Calculated properties

r²SCAN gives Fe-Co-Y metallic glass (33 at.% Co and 14 at.% Y, balance Fe) (remark: a learned potential made the glass; this method failed its lab check) a κL(300 K) of 0.72 W/m·K.
r²SCAN predicts that amorphous hafnium lanthanum zirconium oxide (Hf0.36La0.34Zr0.3O1.83) (remark: a learned potential made the glass) has a DC dielectric constant of 23.152.
r2SCAN+U predicts that ferrobustamite (Ca5FeSi6O18) (T = 300 K) has a median heat-carrier MFP of 29 nm, a median speed of heat-carrying phonons of 3.9 km/s and a thermal-conductivity-weighted median phonon lifetime of 7.0 ps.
r²SCAN gives RbGa3 in I-4m2 (T = 300 K) a percentage ratio of third-order to harmonic forces under classical thermal sampling of 21, a Γ_4ph as a percentage of Γ_total for heat-carrying phonons of 8 and a wave-like tunneling share of κL in percent of 10.
r²SCAN gives V10Si6P in P-31m (remark: metallic, and in good metals electrons carry most of the heat) a K/G of 1.49, a speed of longitudinal sound waves of 8.38 km/s, a speed of sound (transverse waves) of 4.99 km/s, a vm of 5.52 km/s, a characteristic Debye temperature Θ of 701 K and a minimum lattice thermal conductivity κ_min of 1.9 W/m·K.
HSE gives Fr2ErAgBr6 in Fm-3m (remark: 4f levels left out) a computed direct band gap of 4.93 eV, a computed E_gap with SO coupling of 4.36 eV and a computed Eg^dir (with SOC) of 4.84 eV.
r²SCAN gives SnPbGe2 in Pmc21 ((001) biaxial strain, ε = +0.8%) a lowest q = 0 optical phonon frequency ν_opt (minus sign if imaginary) of 29.20 cm⁻¹.
r2SCAN+rVV10 predicts that K3Sr2UTe6 in C2/m has an energy offset ΔE to the next same-spin valence band of 0.00 eV.
PET-MAD-S 1.6+D3(BJ) (machine-learned potential) gives ZrSnPtS6 in P3m1 a lowest q = 0 optical phonon frequency ν_opt (minus sign if imaginary) of 27.93 cm⁻¹.
HSE06 with spin–orbit coupling gives MgBeSn2As4 in I-4 a Seebeck coefficient at zero doping and T = 600 K of -419 μV/K and a Seebeck coefficient at zero doping and T = 900 K of -241 μV/K.
r²SCAN gives Cr3C in Pnma an E_f of 0.1 eV/atom.
r²SCAN predicts that Ba3OsO6 in P-1 has an average Bader volume per Ba atom of 23.8 Å³, an average Bader volume per Os atom of 10.0 Å³ and an average Bader volume per O atom of 14.4 Å³.
r2SCAN+rVV10 predicts that the WSe2(0001) (P63/mmc)/K2O(111) (Fm-3m) interface has an ideal work of separation (W_sep) of 0.33 J/m^2, a shortest interfacial contact distance of 3.24 Å and an interface dipole Δ of 2.07 eV.
r²SCAN gives TaFe2Ni9 in P4/mmm (remark: metallic, and in good metals electrons carry most of the heat) a K/G of 2.03, a speed of longitudinal sound waves of 6.02 km/s, a speed of sound (transverse waves) of 3.28 km/s, a vm of 3.66 km/s, a characteristic Debye temperature Θ of 486 K and a minimum lattice thermal conductivity κ_min of 1.4 W/m·K.
SOGGA gives InGaSb2 in P-4m2 (sheared by +1.8% between the [110] and [001] axes) an energy relative to the unstrained structure of 0.877 meV/atom and a shear stress of 0.513 GPa.
r²SCAN predicts that WMnCo in Imma (remark: With all its spins parallel, the crystal lies 130 meV per spin above this order in r2SCAN, which is far less than in the model. So its spins don't follow the model, and none of these values can be relied on) has an avg. spin mag. moment per Mn (own + induced) of 2.81 μ_B.
r²SCAN gives Gd2Mn3Sb4S12 in P-1 a B0 of 44 GPa.
r2SCAN shifted to the HSE06 gap gives Cu2ScInO4 in P-3m1 a refractive index in the long-wavelength limit of 2.11, an optical dielectric constant of 4.45, a refractive index at 589 nm of 2.19, a Δn (long-wavelength limit) of 0.153, a 589 nm birefringence of 0.190 and a lowest photon energy with direct absorption coefficient α_dir ≥ 1 μm⁻¹ of 3.53 eV.
r²SCAN gives the (01-12) face of Mn4Co3 in R-3 a surface energy of 2.6 J/m^2.
HSE predicts that a native Se interstitial in Ba2SeS in R-3m has a (0/2+) transition level above the valence band of 0.62 eV and a (0/2+) transition level below the conduction band of 2.28 eV.
r²SCAN predicts that LaNiZn2 in R3m has a magnitude of e²qQ/h at the Ni site of 34.3 MHz and a highest pure quadrupole resonance frequency of nickel of 17.1 MHz.
HSE predicts that Ba on Rb's site in Rb2Zn2AsP in P-6m2 has a (0/+) donor level above the valence band of 1.16 eV and a (0/+) donor level below the conduction band of 0.02 eV.
r²SCAN predicts that V3Mo2B6 in Cmmm has a plasma frequency ωp of 4.57 eV, a Fermi-surface rms average of vF of 3.81 ×10⁵ m/s, a product of resistivity and mean free path of 10.1 ×10⁻¹⁶ Ω m², a minimum unscreened plasma frequency of 3.94 eV, a Drude plasma energy (maximum over directions) of 4.89 eV and a ρλ along the most favorable axis of 8.68 ×10⁻¹⁶ Ω m².
r2SCAN with HSE06 band edges gives F substituting for O in InGa3O6 in Cm (Wyck. 2a, frac. coords. 0.99 0 0.68, most defect-favoring growth limit) (remark: The perfect crystal gains by a distortion that a defect or a carrier set off in another calculation, so it is probably unstable at 0 K, and these numbers are for the undistorted form) a defect formation enthalpy with the Fermi energy at midgap of -1.53 eV.
r²SCAN predicts that cubic Na3PSe4 has a shortest P–Se bond length of 2.22 Å and a shortest Na–Se bond length of 2.98 Å.
r²SCAN predicts that CdIn2GeN4 in I-42m (T = 600 K) has a grain-interior phonon thermal conductivity parallel to a at 100 nm grain size of 8.2 W/m·K, a single-grain lattice thermal conductivity κl (b axis, 100 nm grain) of 8.2 W/m·K and a grain-interior phonon thermal conductivity parallel to c at 100 nm grain size of 7.2 W/m·K.
r2SCAN+rVV10 gives CsYHgSe3 in Cmcm a √⟨u_a²⟩ of Hg at 298 K of 0.140 Å, a root-mean-square displacement of mercury atoms along b at 298 K of 0.167 Å, a √⟨u_c²⟩ of Hg at 298 K of 0.108 Å, a √⟨u_a²⟩ of Se at 298 K of 0.110 Å, a root-mean-square displacement of selenium atoms along b at 298 K of 0.119 Å and a √⟨u_c²⟩ of Se at 298 K of 0.107 Å.
PET-OMat-S+D3(BJ) (machine-learned potential) predicts that In3Ga5Se5S3 in P3m1 ((0001) biaxial strain, ε = +0.75%) has a cell volume per atom of 25 Å3/atom.
r2SCAN+rVV10 predicts that a-Se-Si (23 at.% Si, balance Se) (remark: a learned potential made the glass) has an electronic dielectric constant εel of 5.10 and a relative permittivity εr (static) of 6.48.
r²SCAN predicts that Sr2Pd4Ge3As in P-4m2 has a plasma frequency ωp of 4.42 eV, a Fermi-surface rms average of vF of 5.85 ×10⁵ m/s, a product of resistivity and mean free path of 15.4 ×10⁻¹⁶ Ω m², a minimum unscreened plasma frequency of 2.72 eV, a Drude plasma energy (maximum over directions) of 5.06 eV and a ρλ along the most favorable axis of 11.5 ×10⁻¹⁶ Ω m².
r2SCAN+rVV10 with HSE06 band edges gives Pm-3m LaAlO3(110) on P21/m ZrSe3(001) a valence band offset Ev(film) − Ev(substrate) of -1.34 eV and a conduction band offset Ec(film) − Ec(substrate) of 2.59 eV.
In the lab, Cs2CdSn3Se8 (P212121) shows a = 7.934, b = 12.734, c = 18.539 Å (293 K, diffraction, on the paper's own axes). GGA-PBEsol gives Cs2CdSn3Se8 in P212121 a lattice constant a of 7.938 Å, a b-axis lattice constant of 12.633 Å and a unit cell dimension c of 18.443 Å.